As measured, CoO (fcc lattice, Fm-3m, Z = 4) is found to have a unit-cell volume of 77.85 Å³.
MnH7C3NO6 (P63, Z = 6, 30 K, diffraction) was studied experimentally, and its unit-cell volume equals 1185 Å³.
EuS (Fm-3m, 8 atoms per cell) was studied experimentally, and its unit-cell volume equals 212.6 Å³.
Si2Ag6O7 (P2/c, 30 atoms per cell, diffraction) was studied experimentally, and its unit-cell volume equals 407.1 Å³.